First-principles data

DFT (r2SCAN) gives YFeCo in Imma, no. 74 a mean atomic volume of 16.1 Å³ per atom.

r2SCAN+rVV10, averaged at 300 K predicts that Tl4TeO5 in P-1, no. 2 has a ⟨m_h*⟩ of 1.12 mₑ.

DFT (r2SCAN) predicts that a HfZr2(11-20) slab in P6/mmm, no. 191 has a work function of 4.24 eV.

r2SCAN+rVV10 predicts that NaAg2TaTe4 in I-42m, no. 121 has a formation energy of -0.39 eV per atom.

DFT (r2SCAN) gives PaReO6 in R-3, no. 148 a density of 6.92 g/cm³ and a crystal binding energy relative to isolated atoms of 6.40 eV per atom.

r2SCAN+rVV10 gives Ba2Sb in P6_3/mmc, no. 194 a mean atomic volume of 38.7 Å³ per atom.

DFT (PBEsol) predicts that LuAlO3 in R-3, no. 148 has a net magnetic moment μ of 0.00 μB per atom.

PET-OMAD-S (machine-learned potential) gives RbLuTe2 in R-3m, no. 166 a mean atomic volume of 35.2 Å³ per atom.

rev-vdW-DF2 predicts that H12CuSnN2O6 in P-1, no. 2 ((100) in-plane biaxial strain of -3%) has a calculated energy band gap of 0.65 eV.

RPBE gives RuCu2Al in P-3m1, no. 164 (same cell size and shape as AgCu2Al) (remark: doubtful) a mean Fermi speed of 2.810 10⁵ m/s.

PBEsol, at 300 K with vibrations predicts that RuPd3Al4 in Im-3m has a vibrationally corrected PBEsol equilibrium volume at 300 K of 13.93 Å³ per atom.

anisotropic Eliashberg theory in r2SCAN predicts that D023 HfAl3 has a superconducting transition temperature from anisotropic Eliashberg theory with the r2SCAN functional of 0.0 K.

r2SCAN with spin-orbit coupling gives Pb3InS3Br in R3m, no. 160 a uniaxial spin fraction at the CB edge (r2SCAN) of 69 %, a conduction-band-edge spin splitting calculated with r²SCAN of 52 meV, a uniaxial share of the spin texture around the valence band maximum, calculated with r2SCAN of 50 %, a valence-band-edge spin splitting calculated with r²SCAN of 28 meV and a r2SCAN Rashba coefficient α_R at the CBM of 1.22 eV Å.

DFT (r2SCAN) gives Ta3CP in Cmcm, no. 63 a density of 14.02 g/cm³, a ΔE vs. competing phases of 74 meV per atom, a crystal binding energy relative to isolated atoms of 7.73 eV per atom and an electronic density of states at the Fermi level N(E_F) of 0.48 per eV per atom.

DFT (r2SCAN) predicts that HfO2 in P4_2/nmc, no. 137 has a net magnetic moment μ of 0.00 μB per atom.

Experimentally, HfRh (Pm-3m) has a volume of 16.80 Å³/atom (diffraction). DFT (PBE) gives CsCl-type HfRh a mean atomic volume of 17.6 Å³ per atom.

DFT (r2SCAN) predicts that AgSnSeI in P3m1 has a density of 5.54 g/cm³, a ΔE vs. competing phases of 51 meV per atom and a crystal binding energy relative to isolated atoms of 2.81 eV per atom.

r2SCAN+rVV10 predicts that Ba2CaBr3Cl3 in P-62m, no. 189 has a static k value of 10.8.

DFT (PBE) gives K2HgSiS4 in I-4 a mean atomic volume of 27.4 Å³ per atom.

hybrid DFT (HSE06) predicts that Cs2NaMnBr6 in I4/mmm, no. 139 has an E_g (HSE06) of 0.68 eV.

DFT (PBEsol) predicts that a Nb2AsP(010) slab in Pc, no. 7 (14.3 Å slab) has a surface IP of 4.09 eV.

r2SCAN gives sodium-doped ZnTe with a dopant concentration of 10^19.4 cm⁻³, grown at 300 °C and anion share 0.31 a log10 of the hole concentration in cm⁻³ of 16.32, a log₁₀(compensating charge density/cm⁻³) of 16.97 and a chemical-potential supersaturation of 0.478 eV.

r2SCAN+rVV10 predicts that KMgBO3 in C2/m, no. 12 has a static k value of 5.4.

SevenNet-l3i5 (machine-learned potential) gives Zn2PbGeO6 in R3, no. 146 a formation energy of -1.25 eV per atom.